DFT results

## MgTe (magnesium telluride) [#223]
DFT-HSE06 results
calculated energy gap: 3.03 eV
experimental value: MgTe (phase not stated): band gap 3.6 eV

## zinc-blende CdTe [F-43m], -2% biaxial strain in the (111) plane
DFT-r2SCAN results
calculated energy gap: 1.15 eV
experimental value: unstrained CdTe (cubic, F-43m): band gap 1.44 eV (direct)

## Eu2ScSbO6 [#225]
DFT-r2SCAN results
calculated energy gap: 0.92 eV

## La8W2Te4SeS [#12], with the lattice vectors of La8Sb2Te4SeS
r²SCAN+SOC results
calculated energy gap: 0.00 eV

## SrCaMgSe3 (strontium calcium magnesium selenide) [#15]
GW (G₀W₀@r²SCAN) results
calculated energy gap: 3.76 eV

## (001) Ru2GeSi surface [#4], 4.8 Å slab
DFT-r2SCAN results
calculated energy gap: 0.00 eV
experimental value: bulk RuSi0.5Ge0.5 (alloy, P213): band gap 0.2 eV (electrical transport)

## Zn2Ge2Bi3As [#5]
HSEsol+SOC results
calculated energy gap: 0.00 eV

## ScGaTi2NbSbO12 [Cm]
DFT-HSE06 results
calculated energy gap: 3.95 eV

## PtNiO2 (platinum nickel oxide) [#166]
DFT-HSE06 results
remark: not the ground state
calculated energy gap: 0.00 eV

## LaCoAs (lanthanum cobalt arsenide) [#109], with the lattice vectors of LaRhAs
AM05+SOC results
calculated energy gap: 0.00 eV

## MgMnIn2Br6 (magnesium manganese indium bromide) [#2]
DFT-HSE06 results
calculated energy gap: 3.60 eV

## Mg5Al6O14 [Pmma]
DFT-HSE06 results
calculated energy gap: 5.97 eV

## Tl3Ho2BiTe6 [C2/m]
DFT-HSE06 results
remark: 4f levels left out
calculated energy gap: 0.76 eV

## CuGa2AsTe2 [I-4m2]
DFT-HSE06 results
calculated energy gap: 0.85 eV

## LiInP2O7 [#4]
DFT-HSE06 results
calculated energy gap: 6.21 eV

## TlNb3VCl11 (thallium niobium vanadium chloride) [#62]
DFT-HSE06 results
calculated energy gap: 1.25 eV